In2TiO5 (Pnma), Cl on O's site, site 4c at 0.37 0.25 0.15, in the growth that favours it most | r2SCAN with HSE06 band edges (remark: further charges may be stable) | defect formation energy at the valence band maximum (q = +1): -1.53 eV | defect formation energy at the valence band maximum (q = 0): 2.15 eV
Ge2PtSe3Y6 (C2/m) | r2SCAN+rVV10 | ΔE_hull: 74 meV/atom | atomization energy per atom: 5.66 eV/atom | volumetric mass density: 6.26 g/cm³ | formation enthalpy with spin-orbit coupling: -1.618 eV/atom
SrPdGeN (P4/nmm) | r2SCAN | abs. cross section per particle volume (small sphere in water, 400–700 nm): 20 μm²/μm³ | abs. cross section per particle volume (small sphere in water, 700–1350 nm): 10 μm²/μm³
Li3CmAs2 (P-3m1) | r2SCAN | Cm magnetic moment: 6.82 Bohr magnetons | magnetic moment at the As site: -0.04 Bohr magnetons
Co3Ga2 (P4/mmm) | r2SCAN+DMFT at 600 K with a fixed double counting | relative DMFT spectral weight of the magnetic ions at the poorer gap edge (taken as 0 for no gap or a gap set by a wide band): 0.00 %
Ir2Mg8Sn (Immm) | r2SCAN | density of states at the Fermi level: 0.31 per eV per atom
(01-12) Fe3VZr2 surface (R-3m), top layer Zr, then 2 Fe and, on the other side, top layer VFe, then Zr | r2SCAN | γ_avg: 2.44 J/m2 | mean direction-averaged surface stress (tensile positive): 1.5 N/m
MgO3Sn (R3c), Nd_{Mg} | HSE06 (remark: 4f levels left out) | E(0/+) - E_VBM: 4.10 eV | donor ionization energy (0/+): 0.04 eV
D0c AlPt3 | r2SCAN (remark: has imaginary modes) | maximum imaginary frequency in the phonon spectrum (given as negative): -38 1/cm | highest phonon frequency ω_max: 342 1/cm
Ca2F8Ru (C2/m) | r2SCAN shifted to the HSE06 gap | static refractive index n(0): 1.57 | electronic contribution to the dielectric constant: 2.47 | refractive index at 589 nm: 1.59 | birefringence Δn at long wavelengths: 0.078 | double refraction for 589 nm light: 0.086 | V-number: 46
Ba2O7Ta2 (C2/m) | r2SCAN | static dielectric constant: 7.3
PrRuSn (Pnma) | r2SCAN | elastic stiffness C44: 37.8 GPa | elastic stiffness C55: 35.1 GPa | elastic stiffness C66: 57.0 GPa
Al4As2PSb (I-4) | HSE06 | formation energy from the elements: -0.54 eV/atom
O5TiU (C2/c) | r2SCAN | non-SOC r2SCAN band gap: 2.13 eV
Fe2LiN3Sr2 (C2/c) | r2SCAN | bulk modulus divided by modulus of rigidity: 1.77 | vl: 5.48 km s⁻¹ | transverse elastic wave velocity vt: 3.11 km s⁻¹ | average sound speed v_avg: 3.46 km s⁻¹ | θD: 415 K | κ_min: 1.1 W m-1 K-1
GaS9SbSm4 (Aea2), geometry optimized with r2SCAN | DD-r2SCANH (remark: 4f levels left out) | theoretical minimum direct energy gap: 3.41 eV [observed: band gap 2.23 eV (orthorhombic)]
MgMnIrPt (F-43m) | HSEsol (remark: not the ground state) | theoretical band gap Eg: 0.00 eV
HgTe (F-43m) | rev-vdW-DF2 | theoretical band gap Eg: 0.00 eV [observed: band gap 0.0 eV (zincblende, 298 K, zero-gap, direct)]
InNaTe2 (I4/mcm) | rev-vdW-DF2 | formation energy from the elements: -0.56 eV/atom
Al7N5P2 (R3m) | PBEsol | density of states within about 0.4 eV of the Fermi energy: 0.123 states/eV per atom
InSe2Y (R-3m) | WC | electron band mass: 0.64 m_e
Al2Ca3In4 (C2/m) | r2SCAN | density of states within about 0.2 eV of the Fermi energy: 0.365 states/eV per atom | isotropic shear modulus μ (Hill approximation): 26.43 GPa | Young's modulus E in the Hill approximation: 65.24 GPa | νH: 0.234 | longitudinal wave velocity of the polycrystalline aggregate: 4.113 km s⁻¹ | polycrystalline shear wave velocity: 2.423 km s⁻¹
B3NiRh3 (R-3) | r2SCAN | volume per atom: 10.3 Å³ per atom
AuSn4As2 (P-1) | r2SCAN+rVV10 | density of states at the Fermi level: 0.39 per eV per atom
MnO4Pt (P21/c) | r2SCAN+U | largest local spin moment inside an integration sphere: 2.57 Bohr magnetons | mean spin-splitting energy over the uppermost 1 eV of the occupied bands: 0.070 eV | avg. spin splitting (CBM to CBM + 1 eV): 0.10 eV | E(best non-AM order) − E(best AM order): 2.0 meV per magnetic atom
YSi2 (P6/mmm) | PBEsol | volume per atom: 18.6 Å³ per atom [observed: volume 17.53 Å³/atom (diffraction)]
La2MgGaN (P4/mmm) | r2SCAN | occupation n_4p per Ga atom: 2.4 | EF-referenced center of mass of the occupied Ga 4p partial DOS: -1.08 eV | occupation n_2p per N atom: 4.2 | EF-referenced center of mass of the occupied N 2p partial DOS: -3.29 eV
CO5Sr3 (I4/mcm), valence-band holes | r2SCAN with spin–orbit coupling | (PF/τ)_max (300 K, abs(S) ≥ 100 μV/K): 17 ×10¹⁰ W/(m K² s)
(010) BGa3N4 surface (Cm), top layer BGa3N4, then BGa3N4, from the bulk band edges | HSE06 | surface electron affinity (EA): 2.24 eV
Ge2SiSe6 (C2/c) | r2SCAN+rVV10 and r2SCAN | electron–LO-phonon coupling constant αe: 0.710 | electron polaron binding energy: 19 meV | electron polaron effective mass: 0.62 m_e | hole Fröhlich coupling constant: 1.05 | polaron binding energy for holes: 28 meV | polaron mass for holes: 1.5 m_e
Si0.7Y0.3O1.85 glass | r2SCAN+rVV10 (remark: a learned potential made the glass) | high-frequency dielectric constant ε∞: 2.73 | total static dielectric constant: 8.03
GeNbTi (Pmmn), at the lattice parameters of TiMoGe | optB88-vdW | theoretical band gap Eg: 0.00 eV